Computed values

- triniobium octabromide [No. 166], 2D slab, N = 3 layers: PET-OMat-S+D3(BJ) (machine-learned potential) cleavage energy E_cl 0.27 J m⁻²
- RaPt [No. 194]: DFT (r2SCAN) total magnetic moment per atom 0.00 μB/atom
- BaLaGaO4 [No. 107]: DFT (r2SCAN) mass per unit volume 6.87 g/cc, formation energy with respect to competing phases 77 meV per atom, cohesive energy E_c 5.80 eV/atom
- ordered CdTe0.6Se0.4 [No. 160]: r2SCAN+D3 formation energy from the elements -0.59 eV/atom
- ZrFeP [No. 62]: DFT-PBE V/N 14.0 Å^3/atom
- LaSbF6 [No. 38]: r2SCAN+rVV10 mass per unit volume 5.70 g/cc, formation energy with respect to competing phases 39 meV per atom, cohesive energy E_c 5.04 eV/atom
- NaSnSi [No. 129]: DFT-PBEsol formation energy from the elements 0.07 eV/atom
- ytterbium difluoride [No. 189]: DFT (r2SCAN) computed VBM–CBM gap 0.00 eV
- cadmium(II) selenide [No. 225]: DFT (r2SCAN) energy difference ΔE with respect to the zincblende phase 106.6 meV per atom
- Pb2SeSO6 [No. 6]: SCAN computed VBM–CBM gap 3.38 eV
- rubidium tribromide [No. 166]: DD-r2SCANH with spin-orbit coupling DD-r2SCANH minimum direct gap minus fundamental gap 0.28 eV
- AlNbC2 [No. 156]: DFT-PBE V/N 12.5 Å^3/atom
- V4WO13 [No. 6]: DFT (r2SCAN) formation energy with respect to competing phases 28 meV per atom
- K2InO [No. 164]: optB86b-vdW mass per unit volume 3.81 g/cc, formation energy with respect to competing phases 63 meV per atom, DOS at the Fermi level 0.11 per eV per atom
- PrPdIn [No. 189]: r2SCAN+rVV10 (remark: 4f moments left out) total magnetic moment per atom 0.00 μB/atom
- vanadium aluminium carbide MAX phase, at a pressure of 12 GPa: DFT (r2SCAN) phonon-limited in-plane resistivity ρ_ab at 300 K 10.28 μΩ·cm, ρ_ph(300 K) along c 55.52 μΩ·cm, EPC constant λ 0.286, electron MFP at 300 K 8.640 nm; vs experiment: V2AlC (211 MAX phase, P63/mmc) at ambient pressure: resistivity 25 μΩ cm (300 K); V2AlC (P63/mmc) at ambient pressure: resistivity 25 μΩ cm (300 K)
- RuRhAgCu [No. 216]: DFT (LDA) (remark: doubtful) V/N 13.5 Å^3/atom
- CaGaSi [No. 187]: DFT (r2SCAN) fraction of incident solar radiation absorbed by a flat surface 54 %, localized surface plasmon resonance quality factor −ε_1/ε_2 at 532 nm 0.00, reflectance R at λ = 532 nm 39 %, visible light transmittance of a film 10 nm thick 43 %
- W2NiB2 [No. 127]: DFT (r2SCAN) total magnetic moment per atom 0.00 μB/atom
- Rb2Sr(TeO3)2 [R-3m]: DFT (r2SCAN) highest Γ-point phonon frequency without LO–TO splitting 768 cm^-1
- Li2CuBr2Cl [P3m1]: r2SCAN+rVV10 computed VBM–CBM gap 1.71 eV
- GaAl2P2Sb [P3m1]: DFT (LDA) (remark: doubtful: it includes the strain energy of another functional's geometry) formation energy from the elements -0.36 eV/atom
- chalcopyrite-type copper iron diselenide: r2SCAN linear response energy width of the spin-wave dispersion from a linear-response (LR) calculation 136 meV, Weiss temperature from linear-response exchange parameters -1020 K, magnon velocity v_m calculated by the linear-response method 56.6 km/s
- Gd4PdSb4 [No. 160]: DFT (r2SCAN) (remark: the magnetic order is undecided) maximum atomic magnetic moment μ_max 7.08 Bohr magnetons, magnetization 0.00 T, modulus of the electron spin polarization P(E_F) 0.0 %, magnetic energy difference ΔE = E_other − E_FM (lowest-energy other order) -7 meV per magnetic atom
- LaOsGe [P4/nmm]: DFT (r2SCAN) computed VBM–CBM gap 0.00 eV
- V6NiGa [No. 200], double counting: fixed, kelvin: 600: PBEsol+DMFT at 600 K with a fixed double counting, paramagnetic gap in the paramagnetic DMFT spectral function 0.0 eV, m*/m_band (DMFT) 1.4, DMFT electronic specific heat coefficient per formula unit 59.1 mJ/(mol K²), largest long-lived local moment along one axis in paramagnetic DMFT 0.4 Bohr magnetons, largest instantaneous local magnetic moment along one axis from DMFT 1.91 Bohr magnetons
- antifluorite dirubidium telluride [No. 225]: r2SCAN+rVV10 mass per unit volume 3.26 g/cc, formation energy with respect to competing phases 8 meV per atom, cohesive energy E_c 2.58 eV/atom; vs experiment: Rb2Te (phase not stated): density 3.62 g/cm³ (pycnometric)
- Mn4Ni3Pd5 [No. 47]: DFT-PBE V/N 13.7 Å^3/atom
- Na3BaIO6 [No. 5]: DFT (r2SCAN) mass per unit volume 3.92 g/cc, formation energy with respect to competing phases 202 meV per atom, cohesive energy E_c 3.65 eV/atom
- beta-zirconium chloronitride, at a pressure of 1.5 GPa: PBE+D2 computed E_g^dir 2.170 eV; vs experiment: ZrNCl (R-3m) at ambient pressure: smallest direct gap 3.4 eV (at an unstated temperature, by optical absorption)
- HfNb8C8 [No. 162]: DFT-PBEsol total magnetic moment per atom 0.00 μB/atom
- SrZnGa [P63/mmc]: DFT (r2SCAN) V/N 24.9 Å^3/atom